Simulation summary

TbVO2(SeO3)2 (P21/m) was studied in r²SCAN (remark: 4f levels left out), where its hull distance equals 0.0 meV per atom and its density ρ equals 5.25 g cm⁻³.
erbium iron germanide (ErFe4Ge2) (Pnnm) was studied in r²SCAN, where its electric field gradient V_zz at Ge equals 1.72 ×10²¹ V/m², its Ge quadrupolar asymmetry parameter η_Q equals 0.87, its magnitude of the Ge quadrupole coupling constant equals 8.14 MHz and its Ge NQR frequency ν_NQR (highest line) equals 1.27 MHz.
Within r²SCAN with HSE06 band edges, interstitial H in BiSnSbO6 (P312) (in the growth that favours it most) is found to have a formation energy with the Fermi level at midgap of 0.20 eV.
ZnGa intermetallic (P4/mmm) was studied in r²SCAN, where its reflectivity for light of wavelength 450 nm equals 90 %, its reflectivity for light of wavelength 550 nm equals 89 %, its reflectivity for light of wavelength 633 nm equals 87 % and its reflectivity for light of wavelength 650 nm equals 87 %.
Within r²SCAN+U+rVV10, rubidium manganese chloride (Rb3Mn2Cl7) (I4/mmm) is found to have a m_e* of 2.30 m0.
Within r²SCAN, manganese titanium selenide (Mn2TiSe4) (Cm) (absolute temperature 300 K) is found to have a cutoff frequency for 50% of the phonon heat transport in 100 nm grains of 53 cm⁻¹ and a cutoff frequency for 90% of the phonon heat transport in 100 nm grains of 122 cm⁻¹.
tetragonal CsAuBr3 perovskite (I4/mmm) was studied in BEEF-vdW, where its calculated smallest valence-to-conduction band separation at the same k-point equals 0.80 eV. Experimentally, it has a band gap of 1.6 eV (optical measurement).
Within r²SCAN+rVV10 with HSE06 band edges, the V_Rb defect in RbBSe3 (P21/c) (at the allowed chemical potentials that minimize its formation energy) (remark: further charges may be stable) is found to have a formation energy (charge 0, Fermi level at VBM) of 0.84 eV and a formation energy (charge -1, Fermi level at VBM) of 1.39 eV.
Within r²SCAN + SOC, n-type carriers in rubidium mercury palladium chloride (Rb2Hg2PdCl8) (C2/m) is found to have a Seebeck coefficient at 600 K and a carrier concentration of 1e+18 cm⁻³ of -730 μV K⁻¹, a Seebeck coefficient at 600 K and a carrier concentration of 1e+19 cm⁻³ of -531 μV K⁻¹, a Seebeck coefficient at 600 K and a carrier concentration of 1e+20 cm⁻³ of -332 μV K⁻¹ and a Seebeck coefficient at 600 K and a carrier concentration of 1e+21 cm⁻³ of -122 μV K⁻¹.
Within r²SCAN+rVV10, cesium thallium indium iodide (Cs3TlIn2I6) (C2/m) is found to have a Bader partial charge averaged over Cs sites of 0.80 e, a Bader partial charge averaged over Tl sites of 0.61 e, a Bader partial charge averaged over In sites of 0.64 e and a Bader partial charge averaged over I sites of -0.72 e.
Within GGA-PBEsol, FeCo2Ni9 intermetallic (P4/mmm) (under 2 GPa) is found to have a density of states within about 0.4 eV of the Fermi energy of 1.241 states/eV per atom, a spin polarisation of the electronic states near the Fermi level of -68.92 %, a maximum local spin moment of 2.747 Bohr magnetons, a magnetocrystalline anisotropy energy (positive for an easy axis) of -0.023 meV per atom, a magneto-crystalline anisotropy energy (MAE) per volume (positive values favour an easy axis) of -0.356 MJ/m³ and an orbital moment m_orb of the most strongly magnetic element of 0.051 Bohr magnetons.
Within GGA-PBEsol, C14 TaCo2 (P63/mmc) ((0001) plane strained biaxially by -0.5%) is found to have an average volume per atom of 12.2 Å3/atom. Measurements on unstrained TaCo2 (Fd-3m) find a volume of 12.59 Å³/atom (diffraction).
YbRhIn4 intermetallic (Pmma) was studied in r²SCAN, where its electronic density of states at the Fermi level N(E_F) equals 0.40 per eV per atom.
Within GGA-PBEsol, gallium aluminum phosphide (GaAl2P3) (I-4m2) (+1.2% [001] uniaxial strain) is found to have an average volume per atom of 20.4 Å3/atom.
Within r²SCAN, Co7Rh3 intermetallic (C2/m) is found to have a ρ × λ (worst axis) of 9.63 ×10⁻¹⁶ Ω m² and a current spin polarisation P of 28 %.
Within BEEF-vdW, MgHfPtZn (F-43m) is found to have a bulk modulus K of 118 GPa.
Within r²SCAN, ErAuIn intermetallic (P-62m) is found to have a plasma frequency of 3.54 eV, an RMS Fermi velocity of 5.98 ×10⁵ m/s, a ρ_0 × λ of 25.0 ×10⁻¹⁶ Ω m², a plasma frequency along the direction where it is lowest of 1.80 eV, a max. plasma freq. of 5.57 eV and an electrical resistivity times electron mean free path (ρ·λ) for transport along the best axis of 10.8 ×10⁻¹⁶ Ω m².
Within GGA-PBEsol, CuBSSe (Cc) is found to have a lowest optical phonon frequency at Γ (imaginary shown as negative) of 86.77 cm⁻¹.
Within r²SCAN, SrCuSbOSe2 (P21/m) is found to have a √⟨u²⟩ per Cartesian component for Sr at 0 K of 0.044 angstrom, a √⟨u²⟩ per Cartesian component for Cu at 0 K of 0.056 angstrom, a √⟨u²⟩ per Cartesian component for Sb at 0 K of 0.042 angstrom, a √⟨u²⟩ per Cartesian component for O at 0 K of 0.059 angstrom and a √⟨u²⟩ per Cartesian component for Se at 0 K of 0.045 angstrom.
Within r²SCAN with HSE06 band edges, the Li_Zn defect in Zn2GeSiN4 (I-4) (Wyckoff 2c, x = 0, y = 0.5, z = 0.25) (remark: further charges may be stable) is found to have a free-to-bound emission linewidth at 300 K (electron capture in charge state 0) of 0.54 eV.
titanium cobalt oxide (Ti4Co2O) (Fd-3m) was studied in r²SCAN (remark: the crystal is unstable), where its exothermicity of the reaction with Mg(s) equals 0.74 eV per Mg atom.
Within r²SCAN+rVV10, CaCl2 (Pbcn) is found to have a modulus of rigidity of 11.8 GPa, a Young's modulus of 31.7 GPa, a Poisson's ratio of 0.34, a density ρ of 2.26 g cm⁻³, a bulk modulus B of 33.6 GPa and an elastic anisotropy index Aᵁ of 0.73. In the lab, CaCl2 (C35, Pnnm) shows a density of 2.152 g/cm³.
Rb2SnCl4F2 (C2/m) was studied in r²SCAN+rVV10, where its hole effective mass along the b axis equals 0.75 m0, its hole mass 3° off the a-axis equals 8.4 m0 and its hole effective mass m_h* at 3° from the (001) normal equals 30 m0.
Within r²SCAN, the (001) face of lanthanum iridium gallium phosphide (LaIr2GaP) (P4/nmm) (P-terminated, with 2 Ir beneath and, on the other side, La-terminated, with Ir beneath) is found to have an average surface energy of the two slab faces of 1.40 J m⁻² and a mean direction-averaged surface stress (tensile positive) of 2.1 N/m.